First-principles data

Formula; Space group; Method; Remark; Result; lab value
CaV3O5; P21/m; HSE; -; "ε∞ 5.85; index of refraction (n) 2.42; double refraction 0.495; sub-gap reflectivity R 0.172; electronic polarisability 14.0 Å³ per formula unit"; -
M-type LuTaO4; C2/c; HSE; -; "ε∞ 4.16; index of refraction (n) 2.04; double refraction 0.112; sub-gap reflectivity R 0.117; electronic polarisability 8.70 Å³ per formula unit"; LuTaO4 (M'-type fergusonite, P2/a, P2/c): electronic permittivity = 4.18 (ceramic, 300 K, infrared reflectivity fit)
BaHg2O2Cl2; P4/mbm; HSE; -; "ε∞ 3.83; index of refraction (n) 1.96; double refraction 0.057; sub-gap reflectivity R 0.105; electronic polarisability 17.8 Å³ per formula unit"; -
Cu2Y2O2SeS; P4mm; HSE; -; "ε∞ 6.20; index of refraction (n) 2.49; double refraction 0.185; sub-gap reflectivity R 0.182; electronic polarisability 19.1 Å³ per formula unit"; -
Zn4KSb3O12; R3; r²SCAN; -; "ε∞ 3.74; phonon contribution to the static permittivity 5.93; index of refraction (n) 1.93; double refraction 0.016; sub-gap reflectivity R 0.101; electronic polarisability 28.5 Å³ per formula unit"; -
GeSi2O6; C2; r²SCAN; -; "ε∞ 2.54; lowest zone-centre optical mode frequency 127 cm⁻¹; maximum zone-center phonon frequency with LO-TO splitting 1197 cm⁻¹"; -
NbFeMn2O6; R3; HSE; -; "ε∞ 5.31; index of refraction (n) 2.30; double refraction 0.155; sub-gap reflectivity R 0.156; electronic polarisability 15.7 Å³ per formula unit"; -
Bi2CuMnO6; C2; HSE; -; "ε∞ 7.01; index of refraction (n) 2.65; double refraction 0.110; sub-gap reflectivity R 0.204; electronic polarisability 19.1 Å³ per formula unit"; -
VMoO5; P4/n; HSE; -; "ε∞ 4.28; index of refraction (n) 2.07; double refraction 0.122; sub-gap reflectivity R 0.121; electronic polarisability 11.0 Å³ per formula unit"; -
hafnium(IV) nitride; R-3m; HSE; -; "ε∞ 8.06; index of refraction (n) 2.84; double refraction 0.187; sub-gap reflectivity R 0.230; electronic polarisability 14.1 Å³ per formula unit"; -
GaLiAs4; P4_1; r2SCANh; -; "ε∞ 9.11; lowest zone-centre optical mode frequency 33 cm⁻¹; maximum zone-center phonon frequency with LO-TO splitting 461 cm⁻¹"; -
TlCu2TaS4; Ama2; r²SCAN; has imaginary modes; "ε∞ 6.01; index of refraction (n) 2.45; double refraction 0.143; sub-gap reflectivity R 0.177; electronic polarisability 28.1 Å³ per formula unit; highest LO frequency of the IR-active modes 435 cm⁻¹"; -
rutile magnesium fluoride; P4_2/mnm; HSE; -; "ε∞ 1.92; index of refraction (n) 1.38; double refraction 0.012; sub-gap reflectivity R 0.026; electronic polarisability 1.82 Å³ per formula unit"; electronic permittivity = 1.91 (rutile), refractive index = 1.378 (at 1000 nm, Kodak Irtran 1), size of the birefringence = 0.012 (single crystal, green light, optically positive)
BaI2; P-62m; r2SCAN and r2SCAN+rVV10; -; "ε∞ 4.14; phonon contribution to the static permittivity 7.05; index of refraction (n) 2.04; double refraction 0.031; sub-gap reflectivity R 0.116; electronic polarisability 15.2 Å³ per formula unit"; -
Cd7MgTe8; F-43m; r2SCAN and r2SCAN+rVV10; -; "ε∞ 7.08; phonon contribution to the static permittivity 2.87; index of refraction (n) 2.66; double refraction 0.000; sub-gap reflectivity R 0.206; electronic polarisability 88.1 Å³ per formula unit"; -
tavorite LiFe(SO4)F; P-1; HSE; -; "ε∞ 2.51; index of refraction (n) 1.58; double refraction 0.032; sub-gap reflectivity R 0.051; electronic polarisability 7.29 Å³ per formula unit"; -